* MgPtBi (F-43m): DFT (r2SCAN) formation energy -0.60 eV per atom
* Hg1 Mg2 S2 Se2 Zn1 (C2, No. 5): hybrid DFT (HSE06) calculated energy gap 2.42 eV
* O3 Te1 Tl2 (Pban, No. 50): DFT (r2SCAN) electronic part of the relative permittivity at the r²SCAN level 4.74
* Ca2 Ga1 Ge4 Ir3 (P-4m2, No. 115): DFT (r2SCAN) electric field gradient Vzz at Ca 1.52 ×10²¹ V/m², EFG asymmetry parameter η at the Ca site 0.26, absolute value of eQV_zz/h at the calcium nucleus 1.50 MHz, highest nuclear quadrupole resonance frequency of calcium 0.318 MHz, electric field gradient Vzz at Ga -1.90 ×10²¹ V/m², EFG asymmetry parameter η at the Ga site 0.00
* B1 Fe2 Mo1 (Cmcm, No. 63): DFT (r2SCAN) PDOS(EF) of molybdenum 4d orbitals per eV per atom of Mo 0.63, PDOS(EF) of iron 3d orbitals per eV per atom of Fe 0.56, PDOS(EF) of boron 2p orbitals per eV per atom of B 0.14
* Cu1 In4 Pt1 (001) (P4/mmm, No. 123), terminated by 2 In over Pt: DFT (r2SCAN) vacuum work function 3.64 eV
* SrNi2V2O8 (R-3): r2SCAN+U elastic shear modulus 45.3 GPa, Young's modulus E 115 GPa, negative ratio of transverse to axial strain 0.27, volumetric mass density 4.66 g cm⁻³, bulk modulus (K) 76.8 GPa, universal anisotropy index (5G_V/GR + KV/KR − 6) 0.65
* Sr3Cu2Ga4 (C2/m): DFT (r2SCAN) elastic tensor component C44 27.5 GPa, elastic tensor component C55 19.1 GPa, elastic tensor component C66 29.1 GPa, elastic tensor component C15 1.3 GPa, elastic tensor component C25 -12.3 GPa, elastic tensor component C35 6.7 GPa
* Cd1 Ge1 K2 Se4 (I-4, No. 82): hybrid DFT (HSE06) a-axis length 7.544 Å, c-axis lattice parameter 8.817 Å, volumetric mass density 3.833 g cm⁻³, average nearest-neighbor distance ⟨dNN⟩ 2.652 Å
* Cl4 Cs2 Cu1 (Pnma, No. 62): r2SCAN+D3 a-axis length 9.725 Å, unit-cell edge length b 7.536 Å, c-axis lattice parameter 12.252 Å; vs lab value: a = 9.65, b = 7.48, c = 12.35 Å (orthorhombic, 0.3 K, Pnma setting, quoted from earlier diffraction work, on the paper's own axes)
* C2H4CdIN5 (P21/c): r2SCAN+rVV10 B/G 2.56, longitudinal sound velocity vL 2.99 km/s, shear wave velocity 1.52 km/s, mean sound velocity vm 1.70 km/s, characteristic Debye temperature Θ 213 K, minimum lattice thermal conductivity 0.59 W/(m·K)
* Hg2 Se1 Te2 Zn1 (Cm, No. 8): DFT (r2SCAN) min. optical phonon freq. at Γ (imag. as negative) 21.08 cm-1, direction-averaged lattice contribution to the thermal conductivity at 300 K 0.935 W/(m·K), average κL at 300 K (isotopically pure) 0.936 W/(m·K)